PaB2 [P6/mmm] / r²SCAN / density 11.69 g/cm³ / energy above competing phases -127 meV/atom / cohesive energy 6.90 eV/atom / states at Fermi level 0.47 per eV per atom
Ni2PAs [C2/m], at 2 GPa / PBEsol / lattice constant a 11.46 Å / lattice constant b 3.482 Å / lattice constant c 6.036 Å / density 7.197 g/cm³ / mean distance to the nearest neighbour 2.287 Å / shortest distance from Ni to its first shell of neighbours 2.240 Å
CaC2-type yttrium dicarbide, ε_[001] = -1%, uniaxial / r²SCAN / lowest optical phonon at the zone centre (negative if imaginary) 324.3 cm⁻¹ / resistivity from phonons at 300 K (in the basal plane) 18.62 μΩ cm / resistivity from phonons at 300 K (along c) 9.424 μΩ cm / electron-phonon coupling constant λ 0.572 / electrons' mean free path at 300 K 7.785 nm [experimental value: unstrained YC2 (I4/mmm): resistivity 88.7 μΩ cm (293 K)]
MnFe2Ni [P4/mmm], -1% uniaxial strain along [001] / LDA (remark: doubtful) / volume 10 Å³/atom
LiZnI7 [P1, no. 1] / r²SCAN / volume 41 Å³/atom
ScIr2C2 [P-3m1, no. 164] / r²SCAN / density 12.44 g/cm³ / cohesive energy 6.94 eV/atom / states at Fermi level 0.31 per eV per atom
LaAg [Pm-3m] / PET-OMAD-S (machine-learned potential) / volume 27 Å³/atom [experimental value: volume 26.58 Å³/atom (diffraction)]
Na2CaO2 [P-3m1] / HSE06+D3 / volume 13 Å³/atom